Calculated properties

At the HSE level, ZrO2 (space group Pca21) (+4.5% shear strain between [010] and [100]) shows a theoretical bandgap energy of 5.51 eV. As measured, unstrained ZrO2 (P21/c) has a band gap of 5.5 eV.